Simulation summary

r²SCAN gives Mg3RhCu2In3 (space group P-62m) a magnitude of the Cu quadrupole coupling constant of 3.48 MHz, a highest ν_NQR(Cu) of 1.74 MHz, an electric field gradient (EFG) V_zz at indium nuclei of 7.59 ×10²¹ V/m², an electric field gradient asymmetry η at the indium nucleus of 0.85, a magnitude of the In quadrupole coupling constant of 142 MHz and a highest ν_NQR(In) of 22.2 MHz. HSE06+BSE predicts that InWN3 (space group Pmc21, no. 26) ((001) plane strained biaxially by +1%) has a median photon energy of the optical transitions of 4.490 eV. r²SCAN gives Sm3(BO3)S3 (space group P-1, no. 2) (at 600 kelvin) a phonon frequency at which cumulative κ_lat reaches 50% of the total of 46 1/cm and a phonon frequency at which cumulative κ_lat reaches 90% of the total of 118 1/cm. HSE06 gives ScPaMoO6 (space group P-31c, no. 163) a calculated band gap of 1.3 eV. r²SCAN gives NbMnIr2 (space group P4/mmm, no. 123) a mean atoms-in-molecules (AIM) basin volume for Nb of 11.9 Å³, a mean atoms-in-molecules (AIM) basin volume for Mn of 10.2 Å³ and a mean atoms-in-molecules (AIM) basin volume for Ir of 18.6 Å³. HSE06 predicts that Na4Ag3Cl8 (space group C2/m, no. 12) has a magnitude of the largest Ag magnetic moment within atomic spheres of 0.16 Bohr magnetons. PBEsol+DMFT predicts that TiSi3C4 (space group R3m, no. 160) (pressurized to 8 GPa) has a max. long-lived d moment (PM state) of 0.000 Bohr magnetons and a largest instantaneous d-shell magnetic moment of 1.472 Bohr magnetons. r2SCAN+rVV10 predicts that trigonal silica (01-11) on top of orthorhombic dicalcium silicate (100) has a shortest interfacial contact distance of 1.64 angstrom. r²SCAN predicts that Ni3CuBe2 (space group P4/mmm) has a CIELAB lightness of 83, a color coordinate a* of 0.00, a b* of 5 and a C* of 5. r²SCAN gives PtCrPaO6 (space group P-31c, no. 163) an effective hole mass parallel to the ab plane of 11 m_e. r²SCAN predicts that LuNiAl4 (space group Cmcm, no. 63) has an Al 3p electron count per atom (filled states) of 2.2 and an occupied Al 3p band centre relative to E_F of -3.72 eV. r²SCAN gives Ca5Zn4 (space group C2/m, no. 12) a first-neighbor distance r(Zn–Zn) of 2.53 angstrom and a NN Ca–Zn separation of 3.09 angstrom. r²SCAN gives SrCaCu2Ge2 (space group P-3m1, no. 164) a magnetization of 0.040 T and a spin polarization P at the Fermi energy of -50 %. r2SCAN+rVV10 with HSE06 band edges predicts that the hexagonal zinc (0001)/zircon-type yttrium orthovanadate (100) interface (remark: this method failed a lab check: a barrier's change between two metals on one substrate) has an electron barrier height of 0.36 eV and a hole barrier height of 4.09 eV. MACE-MPA-0 (machine-learned potential) gives MoBiF6 (space group R-3) a C44 of 25.98 GPa, a Poisson's ratio from the Hill-averaged bulk and shear moduli of 0.076, a longitudinal acoustic velocity (polycrystalline average) of 2.512 km s⁻¹, a polycrystalline shear wave velocity of 1.702 km s⁻¹ and a Θ_D (elastic) of 210.8 K. r2SCAN+U predicts that Rb3Zn2CoF9 (space group P-3m1, no. 164) has an effective hole mass parallel to the ab plane of 43 m_e. r²SCAN gives Ce3Ru2Au2Si4 (space group Immm, no. 71) a calculated E_g (with SOC) of 0.00 eV. r²SCAN predicts that Ca2LaZn2 (space group P4/mbm, no. 127) has an optical reflectivity R at 450 nm of 50 %, an optical reflectivity R at 550 nm of 61 %, an optical reflectivity R at 633 nm of 64 % and an optical reflectivity R at 650 nm of 63 %. MACE-MPA-0 (machine-learned potential) gives Ba2CdSe3 (space group Pnma, no. 62) an atomic volume of 32 Å³ per atom. In the lab, it shows a volume of 30.79 Å³/atom (diffraction). r2SCAN+rVV10 with HSE06 band edges predicts that chalcopyrite-type zinc tin antimonide (100) on tetragonal cadmium tin arsenide (100), lattice match 3 (remark: not checked against measurements) has a barrier height for holes going from ZnSnSb2 to CdSnAs2 of 0.52 eV and a barrier height for electrons going from CdSnAs2 to ZnSnSb2 of 0.69 eV. r²SCAN gives Co3NiB2 (space group Pma2, no. 28) a formation energy from the elements of -0.2 eV per atom. MACE-MPA-0 (machine-learned potential) gives HfPtZn2 (space group Fm-3m, no. 225) a lowest zone-centre optic mode frequency (negative when imaginary) of 54.98 1/cm. r²SCAN predicts that NiPd2Pt (space group P4/mmm) has a N(E_F) with SOC of 1.28 per eV per atom. r2SCAN + spin-orbit coupling gives Co2NiGa4 (space group I4/mmm, no. 139) a local orbital moment on Co for spin quantisation along the a axis of 0.029 Bohr magnetons. r2SCAN with the coupling to phonons predicts that ScCoB2 (space group Cmcm, no. 63) (spin-orbit: if heavy) has a r2SCAN electronic specific heat coefficient γ, including any spin-orbit correction of 5.50 mJ/(mol K²). HSE06 gives Ce2Ti2O5Se2 (space group I4/mmm, no. 139) a calculated band gap of 0.3 eV. r2SCAN+U predicts that TlCuOsO5 (space group C2/c, no. 15) has a NN Os–O separation of 1.83 angstrom, a NN Cu–O separation of 1.90 angstrom and a NN Tl–O separation of 2.52 angstrom. HSE06 predicts that CsK2As (space group Fm-3m, no. 225) has a formation energy from the elements of -0.3 eV per atom. r²SCAN predicts that YAgMgF6 (space group P42nm, no. 102) has a mean atoms-in-molecules (AIM) basin volume for Ag of 19.7 Å³, a mean atoms-in-molecules (AIM) basin volume for Y of 12.6 Å³, a mean atoms-in-molecules (AIM) basin volume for Mg of 4.6 Å³ and a mean atoms-in-molecules (AIM) basin volume for F of 15.7 Å³. r2SCAN + spin-orbit coupling gives KTl2InCl6 (space group R-3, no. 148) an E_g (r2SCAN+SOC) of 4.11 eV. r2SCAN+rVV10 with HSE06 band edges predicts that N(S) in ordered Hg0.5Cd0.5S (space group Pna21, no. 33) (4a position (0.08, 0.62, 0.63), optimal growth conditions for forming this defect) has a defect formation energy with E_F halfway between the VBM and CBM of 4.03 eV. GGA-PBEsol gives Al4NPSbAs (space group I-4, no. 82) a reciprocal of the direction-averaged inverse hole effective mass of 0.701 m_e, a VRH shear modulus G of 45.96 GPa, a Young's modulus E in the Hill approximation of 117.9 GPa, a C11 of 134.2 GPa and a C12 of 70.21 GPa.